Computed values

According to r2SCAN with HSE06 band edges, interstitial Mo in Si2ON2 (Cmc21) (remark: further charges may be stable) has a (-/3-) charge transition level above the VBM of 5.57 eV and a (-/3-) charge transition level below the CBM of 1.04 eV.

According to r2SCAN, Pt7InSn2Bi2 (I4/mmm) has an electronic density of states N(E_F) with SO coupling of 0.51 per eV per atom.

At the r2SCAN+rVV10 level, NbAsPCl13 (Cmc21) shows an effective mass of electrons along the crystallographic c axis of 25 m_0.

According to HSE06, CaY2Te4 (P2/m, no. 10) has a calculated band gap E_g of 1.22 eV.

According to r2SCAN+U shifted to the HSE06 gap, K2MnSn3O8 (R3m) has an ordinary refractive index at 589 nm of 1.81 and a real part of the refractive index for E ∥ c at 589 nm of 1.70.

At the r2SCAN+rVV10 level, C3H9Cl2N5 (P-1, no. 2) shows an electron effective mass in a direction tilted 4 degrees from the a axis of 1.2 m_0, a m_e* at 8° from [01−1] of 6.6 m_0 and a m_e* at 23° from [011] of 12 m_0.

At the r2SCAN level, E-phase TiNiSi (uniaxial strain ∥ [100]: +2%) shows a volume per atom of 13.1 Å^3/atom. Measurements on unstrained TiNiSi (Pnma) find a volume of 13.19 Å³/atom (diffraction).

According to HSE06, the (001) surface of Sn2H3CPO3Cl2 (P-1) (ending in Cl over Sn, from the bulk band edges) has a VBM depth below vacuum of 7.68 eV.